Computed values

K2PuSnTe4 (space group P2/m) / r²SCAN+rVV10 / formation energy relative to the convex hull: 41 meV atom⁻¹ / cohesive energy per atom: 3.42 eV per atom / DOS(EF): 0.60 per eV per atom / bare linear specific-heat coefficient γb: 11.36 mJ/(mol K²) / ρ: 5.51 g/cc / E_form (SOC): -1.030 eV per atom
Ca3Ru4Ga4 (space group I-43m) / r2SCAN meta-GGA / formation energy relative to the convex hull: 14 meV atom⁻¹ / cohesive energy per atom: 4.27 eV per atom / DOS(EF): 0.31 per eV per atom / bare linear specific-heat coefficient γb: 8.1 mJ/(mol K²) / ρ: 6.02 g/cc
Tl9ThTe6 (space group I4/m) / r²SCAN+rVV10 / formation energy relative to the convex hull: 20 meV atom⁻¹ / cohesive energy per atom: 3.18 eV per atom / DOS(EF): 0.41 per eV per atom / bare linear specific-heat coefficient γb: 15.7 mJ/(mol K²) / ρ: 8.96 g/cc / E_form (SOC): -0.470 eV per atom
Y2RhCuGa4 (space group Amm2) / r2SCAN meta-GGA / formation energy relative to the convex hull: 9 meV atom⁻¹ / cohesive energy per atom: 4.34 eV per atom / DOS(EF): 0.38 per eV per atom / bare linear specific-heat coefficient γb: 7.12 mJ/(mol K²) / ρ: 7.26 g/cc
La5Rh (space group C2/m) / r2SCAN meta-GGA / formation energy relative to the convex hull: 56 meV atom⁻¹ / cohesive energy per atom: 4.44 eV per atom / DOS(EF): 0.89 per eV per atom / bare linear specific-heat coefficient γb: 12.54 mJ/(mol K²) / ρ: 6.56 g/cc
Li4Yb3Si2N6 (space group C2/m) / r2SCAN meta-GGA / formation energy relative to the convex hull: 101 meV atom⁻¹ / cohesive energy per atom: 4.48 eV per atom / DOS(EF): 0.09 per eV per atom / bare linear specific-heat coefficient γb: 3.1 mJ/(mol K²) / ρ: 6.86 g/cc / E_form (SOC): -1.111 eV per atom
La2CuGeN (space group P21/m) / r2SCAN meta-GGA / formation energy relative to the convex hull: 78 meV atom⁻¹ / cohesive energy per atom: 5.07 eV per atom / DOS(EF): 0.34 per eV per atom / bare linear specific-heat coefficient γb: 4.05 mJ/(mol K²) / ρ: 6.66 g/cc
MgPd4Pt2 (space group C2/m) / r2SCAN meta-GGA / formation energy relative to the convex hull: 36 meV atom⁻¹ / cohesive energy per atom: 4.52 eV per atom / DOS(EF): 1.07 per eV per atom / bare linear specific-heat coefficient γb: 17.57 mJ/(mol K²) / ρ: 13.2 g/cc / E_form (SOC): -0.308 eV per atom
Co4PdPt3 (space group C2/m) / r2SCAN meta-GGA / formation energy relative to the convex hull: 69 meV atom⁻¹ / cohesive energy per atom: 5.06 eV per atom / DOS(EF): 0.72 per eV per atom / bare linear specific-heat coefficient γb: 13.60 mJ/(mol K²) / ρ: 14.46 g/cc / E_form (SOC): -0.049 eV per atom
CrZn12 (space group I4/mmm) / r2SCAN meta-GGA / formation energy relative to the convex hull: 64 meV atom⁻¹ / cohesive energy per atom: 1.59 eV per atom / DOS(EF): 0.21 per eV per atom / bare linear specific-heat coefficient γb: 6.5 mJ/(mol K²) / ρ: 7.35 g/cc
CaTiPt2Al (space group I-4m2) / r2SCAN meta-GGA / formation energy relative to the convex hull: 29 meV atom⁻¹ / cohesive energy per atom: 5.36 eV per atom / DOS(EF): 0.81 per eV per atom / bare linear specific-heat coefficient γb: 9.60 mJ/(mol K²) / ρ: 8.71 g/cc / E_form (SOC): -1.010 eV per atom
PtCuAu2 (space group P4/mmm) / r2SCAN meta-GGA / formation energy relative to the convex hull: 56 meV atom⁻¹ / cohesive energy per atom: 4.14 eV per atom / DOS(EF): 0.48 per eV per atom / bare linear specific-heat coefficient γb: 4.52 mJ/(mol K²) / ρ: 17.44 g/cc / E_form (SOC): -0.040 eV per atom
LaRh2In5 (space group Immm) / r2SCAN meta-GGA / formation energy relative to the convex hull: 51 meV atom⁻¹ / cohesive energy per atom: 3.90 eV per atom / DOS(EF): 0.45 per eV per atom / bare linear specific-heat coefficient γb: 8.56 mJ/(mol K²) / ρ: 8.45 g/cc
PaPu2Zn6 (space group R-3m) / r2SCAN meta-GGA / formation energy relative to the convex hull: 0.0 meV atom⁻¹ / cohesive energy per atom: 2.70 eV per atom / DOS(EF): 0.41 per eV per atom / bare linear specific-heat coefficient γb: 8.64 mJ/(mol K²) / ρ: 11.05 g/cc / E_form (SOC): -0.276 eV per atom
Rb3NaZn2F9 (space group P-3m1) / r2SCAN meta-GGA / formation energy relative to the convex hull: 5 meV atom⁻¹ / cohesive energy per atom: 3.66 eV per atom / DOS(EF): 0.22 per eV per atom / bare linear specific-heat coefficient γb: 7.8 mJ/(mol K²) / ρ: 4.46 g/cc
CaMg5Rh6 (space group Immm) / r2SCAN meta-GGA / formation energy relative to the convex hull: 56 meV atom⁻¹ / cohesive energy per atom: 4.01 eV per atom / DOS(EF): 0.48 per eV per atom / bare linear specific-heat coefficient γb: 13.4 mJ/(mol K²) / ρ: 6.95 g/cc
Ba3InGa3 (space group C2/m) / r2SCAN meta-GGA / formation energy relative to the convex hull: 54 meV atom⁻¹ / cohesive energy per atom: 2.93 eV per atom / DOS(EF): 0.58 per eV per atom / bare linear specific-heat coefficient γb: 9.52 mJ/(mol K²) / ρ: 5.35 g/cc
V2Mn4Zn3C3 (space group C2/c) / r2SCAN meta-GGA / formation energy relative to the convex hull: 88 meV atom⁻¹ / cohesive energy per atom: 4.32 eV per atom / DOS(EF): 0.44 per eV per atom / bare linear specific-heat coefficient γb: 12.5 mJ/(mol K²) / ρ: 6.60 g/cc
V2PTe2 (space group R-3m) / r²SCAN+rVV10 / formation energy relative to the convex hull: 102 meV atom⁻¹ / cohesive energy per atom: 4.28 eV per atom / DOS(EF): 0.40 per eV per atom / bare linear specific-heat coefficient γb: 4.70 mJ/(mol K²) / ρ: 6.05 g/cc / E_form (SOC): -0.597 eV per atom
NbV6W2 (space group P-1) / r2SCAN meta-GGA / formation energy relative to the convex hull: 64 meV atom⁻¹ / cohesive energy per atom: 5.61 eV per atom / DOS(EF): 1.05 per eV per atom / bare linear specific-heat coefficient γb: 22.23 mJ/(mol K²) / ρ: 9.72 g/cc / E_form (SOC): -0.004 eV per atom
Rb2In3Br8 (space group C2/m) / r²SCAN+rVV10 / formation energy relative to the convex hull: 60 meV atom⁻¹ / cohesive energy per atom: 2.88 eV per atom / DOS(EF): 0.18 per eV per atom / bare linear specific-heat coefficient γb: 5.5 mJ/(mol K²) / ρ: 4.40 g/cc
Pd3Sn2 (space group Ibam) / r2SCAN meta-GGA / formation energy relative to the convex hull: 95 meV atom⁻¹ / cohesive energy per atom: 4.19 eV per atom / DOS(EF): 0.41 per eV per atom / bare linear specific-heat coefficient γb: 4.85 mJ/(mol K²) / ρ: 9.86 g/cc / E_form (SOC): -0.418 eV per atom [measured: Pd3Sn2 (stannopalladinite): density = 10.2 g/cm³]
Y3Co4Al12 (space group P63/mmc) / r2SCAN meta-GGA / formation energy relative to the convex hull: 0.0 meV atom⁻¹ / cohesive energy per atom: 4.46 eV per atom / DOS(EF): 0.28 per eV per atom / bare linear specific-heat coefficient γb: 12.3 mJ/(mol K²) / ρ: 4.64 g/cc
Au8In2Sb (space group P-1) / r2SCAN meta-GGA / formation energy relative to the convex hull: 52 meV atom⁻¹ / cohesive energy per atom: 3.22 eV per atom / DOS(EF): 0.30 per eV per atom / bare linear specific-heat coefficient γb: 7.7 mJ/(mol K²) / ρ: 14.17 g/cc / E_form (SOC): -0.054 eV per atom
Rh3InSnS2 (space group R-3m) / r2SCAN meta-GGA / formation energy relative to the convex hull: 16 meV atom⁻¹ / cohesive energy per atom: 4.60 eV per atom / DOS(EF): 0.18 per eV per atom / bare linear specific-heat coefficient γb: 2.94 mJ/(mol K²) / ρ: 8.09 g/cc / E_form (SOC): -0.608 eV per atom
SrPdAuZn (space group R3m) / r2SCAN meta-GGA / formation energy relative to the convex hull: 83 meV atom⁻¹ / cohesive energy per atom: 3.32 eV per atom / DOS(EF): 0.32 per eV per atom / bare linear specific-heat coefficient γb: 3.00 mJ/(mol K²) / ρ: 8.38 g/cc / E_form (SOC): -0.628 eV per atom
CuMn2GeS4 (space group I-42m) / r2SCAN meta-GGA / formation energy relative to the convex hull: 105 meV atom⁻¹ / cohesive energy per atom: 3.91 eV per atom / DOS(EF): 0.04 per eV per atom / bare linear specific-heat coefficient γb: 0.80 mJ/(mol K²) / ρ: 3.76 g/cc
AuHfN (space group I4/mmm) / r2SCAN meta-GGA / formation energy relative to the convex hull: 56 meV atom⁻¹ / cohesive energy per atom: 6.08 eV per atom / DOS(EF): 0.21 per eV per atom / bare linear specific-heat coefficient γb: 1.47 mJ/(mol K²) / ρ: 13.33 g/cc / E_form (SOC): -1.233 eV per atom
Pt3Ag2 (space group Cm) / r2SCAN meta-GGA / formation energy relative to the convex hull: 46 meV atom⁻¹ / cohesive energy per atom: 4.58 eV per atom / DOS(EF): 0.85 per eV per atom / bare linear specific-heat coefficient γb: 10.00 mJ/(mol K²) / ρ: 16.74 g/cc / E_form (SOC): -0.009 eV per atom
Au2Bi (space group I4/mmm) / r2SCAN meta-GGA / formation energy relative to the convex hull: 123 meV atom⁻¹ / cohesive energy per atom: 2.93 eV per atom / DOS(EF): 0.34 per eV per atom / bare linear specific-heat coefficient γb: 2.43 mJ/(mol K²) / ρ: 15.42 g/cc / E_form (SOC): 0.178 eV per atom [measured: Au2Bi (maldonite, Fd-3m): density = 15.5 g/cm³ (natural mineral); Au2Bi (Fd-3m): Sommerfeld coefficient = 2.301 mJ/(mol K²) (by low-temperature heat capacity, on a single crystal)]
Y3RuIr2In2Sn (space group Amm2) / r2SCAN meta-GGA / formation energy relative to the convex hull: 19 meV atom⁻¹ / cohesive energy per atom: 5.28 eV per atom / DOS(EF): 0.67 per eV per atom / bare linear specific-heat coefficient γb: 14.22 mJ/(mol K²) / ρ: 9.60 g/cc / E_form (SOC): -0.716 eV per atom
Cu2InS3 (space group Fdd2) / r2SCAN meta-GGA / formation energy relative to the convex hull: 0.0 meV atom⁻¹ / cohesive energy per atom: 3.71 eV per atom / DOS(EF): 0.45 per eV per atom / bare linear specific-heat coefficient γb: 6.42 mJ/(mol K²) / ρ: 4.73 g/cc